DFT results

LaRu2Si2 [I4/mmm] | r2SCAN | magnetic moment per atom: 0.00 μB per atom
chalcopyrite-type NaPN2 | HSE06 | magnetic moment per atom: 0.00 μB per atom
Ba3W2O9 [R-3c] | r2SCAN | high-frequency dielectric constant ε∞: 3.91 | minimum optical phonon frequency at q = 0: 57 cm⁻¹ | highest optical phonon frequency for q → 0 including the nonanalytic term: 866 cm⁻¹ | mean polar phonon frequency: 100 cm⁻¹
aluminate sodalite Cd4Al6O12Te | r2SCAN | D_calc: 4.28 g/cc | decomposition energy ΔEd (compound minus competing phases): -15 meV/atom | cohesive energy: 5.25 eV atom⁻¹
YBi2O4Cl [P4/mmm, No. 123] | PBE | D_calc: 7.30 g/cc | decomposition energy ΔEd (compound minus competing phases): -60 meV/atom | cohesive energy: 4.93 eV atom⁻¹
InNbO4 [P-4m2] | optB88-vdW | E_form: -2.41 eV atom⁻¹
trigonal Se [P3_121, No. 152] | PBE | calculated band gap: 1.04 eV; vs experimental value: band gap 1.74 eV
Be [P6_3/mmc, No. 194], at 10 GPa | PBE+D3 | N(E) within ~0.2 eV of EF: 0.055 states/eV per atom | intraband plasma frequency ωp (isotropic average): 5.903 eV | basal-plane Drude plasma energy ħω_p: 6.333 eV | Drude plasma frequency for light polarized along c: 4.931 eV | (ρλ)_avg over directions: 18.19 10⁻¹⁶ Ω m² | ρλ perpendicular to the c-axis: 16.12 10⁻¹⁶ Ω m²
TaBS [P-3m1, No. 164] | r²SCAN+rVV10 | D_calc: 8.84 g/cc | decomposition energy ΔEd (compound minus competing phases): -35 meV/atom | cohesive energy: 6.95 eV atom⁻¹ | Fermi-level density of states: 0.15 per eV per atom
Mo-Co-Ag-Cu compound MoCoAgCu [I-4m2, No. 119], cell parameters taken from MoCoNiCu | PBEsol | magnetic moment per atom: 0.00 μB per atom
antifluorite Rb2Se | PBE+D3 | electron effective mass m*: 0.31 m_0
SmAgB4O8 [P2_12_12, No. 18] | r2SCAN | D_calc: 4.46 g/cc | decomposition energy ΔEd (compound minus competing phases): 62 meV/atom
RbAuTe (rubidium gold telluride) [P2_13, No. 198] | r²SCAN+rVV10 | D_calc: 6.72 g/cc | decomposition energy ΔEd (compound minus competing phases): 90 meV/atom | cohesive energy: 3.03 eV atom⁻¹
BaAlGeH [P3m1, No. 156] | PBEsol | wavenumber of the lowest-lying optical phonon at the Brillouin zone centre (negative if imaginary): 108.8 cm⁻¹
WC-type TaN, uniaxial strain ε = +1.5% along [1-100] | PBEsol | unit-cell parameter a: 2.954 angstrom | lattice parameter c: 2.865 angstrom | D_calc: 15.10 g/cc | avg. NN distance rNN: 2.216 angstrom | shortest Ta nearest-neighbour distance: 2.216 angstrom | maximum distance from Ta to its first-shell neighbors: 2.231 angstrom; vs experimental value: unstrained TaN (P-6m2): a = 2.94, c = 2.89 Å (single crystal, single-crystal XRD); unstrained TaN (ε, hexagonal B35): density 14.3 g/cm³
rock-salt SrO [Fm-3m], -0.5% biaxial strain in the (111) plane | PBEsol | harmonic mean of the directional hole effective masses: 0.799 m_0 | strain energy: 0.563 meV/atom | direction-averaged in-plane stress σip (positive for tension): -0.928 GPa
chalcopyrite-type LiPN2, uniaxial strain ε = +1% along [100] | r2SCAN | volume: 9.3 Å³ per atom; vs experimental value: unstrained LiPN2 (I-42d): volume 9.31 Å³/atom (diffraction)
zinc-blende InP [F-43m], +0.75% biaxial strain in the (001) plane | PBEsol | electron effective mass m*: 0.04 m_0; vs experimental value: unstrained InP (F-43m): electron mass 0.078 m_e (Γ valley)
Ba3MgON2 [P4/mmm, No. 123] | r2SCAN | volume: 23.0 Å³ per atom
Ti-Ru-Ta compound TiRu2Ta [P4/mmm, No. 123] | r2SCAN | ΘD (elastic): 374.9 K
BaSiF6 [R-3m, No. 166] | r2SCAN | G: 29 GPa | elastic modulus: 75 GPa
Mg3In2B2 (magnesium indium boride) [P-6m2, No. 187] | r2SCAN | D_calc: 4.57 g/cc | decomposition energy ΔEd (compound minus competing phases): 48 meV/atom | cohesive energy: 3.30 eV atom⁻¹ | Fermi-level density of states: 0.25 per eV per atom
BaRe2O8 (barium rhenium oxide) [C2/m, No. 12] | r2SCAN | D_calc: 5.49 g/cc | cohesive energy: 5.82 eV atom⁻¹; vs experimental value: BaRe2O8 (phase not stated): density 5.91 g/cm³
ordered Si0.5Ge0.5 [R-3m, No. 166] | HSE06 | calculated band gap: 0.98 eV; vs experimental value: Si0.5Ge0.5 (alloy, amorphous): optical gap 1.43 eV (film, hydrogenated a-Si,Ge:H, about 50 at.% Ge, magnetron sputtered, Tauc plot)
TaNbO3Cl4 [P1, No. 1] | HSE06 | calculated band gap: 3.74 eV
CuCoSe2Br4 [Cc] | r²SCAN+rVV10 | volume: 24.8 Å³ per atom
BeB2S4 [P4_2/m, No. 84] | G₀W₀@r²SCAN | smallest vertical quasi-particle gap at the G₀W₀ level with an r²SCAN reference: 4.92 eV | difference between the direct and fundamental band gaps (G0W0 from r2SCAN): 0.00 eV
Y-Sc-Pt compound YScPt2 [P4/mmm, No. 123] | r2SCAN | volume: 19.4 Å³ per atom
ScGaN2 [R-3m], +1% biaxial strain in the (0001) plane | PBEsol | Voigt–Reuss–Hill shear modulus: 96.27 GPa | VRH Young's modulus: 249.7 GPa | elastic constant C11: 402.9 GPa | elastic constant C12: 123.8 GPa | elastic constant C13: 96.03 GPa
Ho-Co-Pd compound HoCoPd6 [Fm-3m, No. 225] | r2SCAN (remark: 4f moments left out; the magnetic order is undecided) | magnetic moment per atom: 0.37 μB per atom
Tl2NiMn2O6 (thallium nickel manganese oxide) [R-3, No. 148] | r²SCAN+rVV10 | calculated band gap: 1.32 eV
BaNiO2 (barium nickel oxide) [Cmcm, No. 63] | r²SCAN+rVV10 | K0: 89 GPa